Reported measurements

compound & method & cell volume [Å³] \\
\hline
YH2 (cubic, Fm-3m, 12 atoms per cell) & experiment & 140.2 \\
TmMnGe (Pnma, 12 atoms per cell, diffraction) & experiment & 227.4 \\
CoHO2 (R-3m, hexagonal axes, Z = 3, powder XRD) & experiment & 92.71 \\
Ce2Sb (I4/mmm, Z = 4, 293 K, diffraction) & experiment & 367.8 \\
Ag4SN2O2 (Pna21, 36 atoms per cell, diffraction) & experiment & 539 \\
Fe2O3 (hematite, R-3c, hexagonal axes, 30 atoms per cell, powder, natural mineral in iron ore, XRD Rietveld refinement) & experiment & 301.5 \\
Zr5Si3 (P63/mcm, Z = 2) & experiment & 299.2 \\
Ir2Sn3Se3 (rhombohedral, R-3, hexagonal axes, Z = 12, hexagonal setting) & experiment & 2151 \\
Na (Im-3m, 2 atoms per cell, 293 K, diffraction) & experiment & 78.99 \\
TmGa2Pd (Cmcm, 16 atoms per cell, diffraction) & experiment & 285.6 \\
Na2CoP2H2O6 (Pnma, Z = 4, diffraction) & experiment & 595.1 \\
Fe (α, Im-3m, 2 atoms per cell) & experiment & 23.55 \\
Ba3NiTa2O9 (1:2 ordered hexagonal perovskite, P-3m1, 15 atoms per cell) & experiment & 202.9 \\
TaS2 (P-3m1, 3 atoms per cell, powder XRD refinement) & experiment & 57.87 \\
Al2Er (MgCu2 type, Fd-3m, 24 atoms per cell) & experiment & 473.9 \\
CsCu5S3 (Pmma, Z = 2, diffraction) & experiment & 341.1 \\